Li<sub>3</sub>SrAlO<sub>4</sub> (space group P1) / PBEsol ΔSCF, scaled to measurement / estimated energy of the first Ce³⁺ 4f–5d absorption band 2.91 eV